phonons at Γ and the response to a field (r2SCAN+rVV10) run on delafossite copper gallium oxide finished: relative permittivity ε_r (static, AMSET input) = 9.7, effective POP energy = 73 meV
DFT-r2SCAN run on Fe3Co in I4/mmm finished: shear modulus μ = 104 GPa, E = 265 GPa, lateral contraction ratio ν = 0.28, mass density = 8.21 g/cm³, inverse volume compressibility = 199 GPa, elastic anisotropy index Aᵁ = 0.40
DFT-r2SCAN run on tetragonal LaIr4Sn6 in I-42m finished: real relative permittivity (n² − k²) at 633 nm = 17, dielectric loss factor ε″ at 633 nm wavelength = 12
DFT-r2SCAN run on tetragonal FeCoAu2 in P4mm (remark: the magnetic order is undecided) finished: maximum on-site magnetic moment = 3.17 μ_B, magnetisation μ_0M = 0.97 T, magnitude of the spin polarization at the Fermi level = 19 %, energy change from FM to the most stable non-FM ordering = 0.0 meV per magnetic atom
DFT-r2SCAN run on orthorhombic CaMn2AsN in Cmcm finished: EFG tensor eigenvalue V_zz for Ca = 2.75 ×10²¹ V/m², η_Q(Ca) = 0.42, magnitude of C_Q(Ca) = 2.71 MHz, Ca NQR frequency ν_NQR (highest line) = 0.571 MHz, EFG tensor eigenvalue V_zz for Mn = -7.91 ×10²¹ V/m², η_Q(Mn) = 0.46
DFT-r2SCAN run on hexagonal CaAg3Ga2 in P6/mmm finished: R(450 nm) = 69 %, R(550 nm) = 66 %, R(633 nm) = 65 %, R(650 nm) = 65 %
DFT-HSE06 run on monoclinic Cs2I4O11 in P21 finished: volume = 20.2 Å^3/atom [lab value: Cs2I4O11 (P21/c): volume = 19.29 Å³/atom (293 K, diffraction)]
r2SCAN and r2SCAN+rVV10 run on hexagonal Mo3Se2S4 in P-6m2 finished: ε_∞ = 11.6, ionic part of the relative permittivity = 0.16, RI = 3.41, optical anisotropy Δn = 1.537, reflectivity below the band gap = 0.299, optical polarizability = 32.6 Å³ per formula unit
HSE06 with spin–orbit coupling run on orthorhombic Ag2SiSe3 in Cmc21, p-type transport finished: peak relaxation-time-normalized power factor at 300 K = 5.5 ×10¹⁰ W/(m K² s), peak relaxation-time-normalized power factor at 600 K = 16 ×10¹⁰ W/(m K² s), peak relaxation-time-normalized power factor at 900 K = 29 ×10¹⁰ W/(m K² s)
DFT-r2SCAN run on Eu in Cmme finished: mass density = 5.83 g/cm³, decomposition energy (negative if stable) = 0 meV/atom, crystal binding energy relative to isolated atoms = 2.18 eV atom⁻¹, density of states at the Fermi energy = 0.62 per eV per atom [lab value: Eu (Im-3m): density = 5.24 g/cm³ (given as specific gravity), cohesive energy = 178 kJ/mol (enthalpy of sublimation)]
phonons alone in PBEsol, with the spins held in order, at 300 K run on cubic Ni (nickel) in Fm-3m finished: electron MFP for e-ph scattering ℓ_e-ph(300 K) = 70.7 nm, phonon contribution to the electrical resistivity at 300 K = 1.68 μΩ-cm [lab value: resistivity = 7 μΩ cm]
DFT-HSE06 run on amorphous TiO2, Y incorporated on the Ti site (Y_Ti), avg. over sites (remark: this method missed its lab check; a learned potential made the glass) finished: ε_vert(0→-1) − E_VBM = 2.80 eV, 0 → -1 charge transition level below the conduction band bottom, atoms fixed in the relaxed structure of charge state 0 = 1.44 eV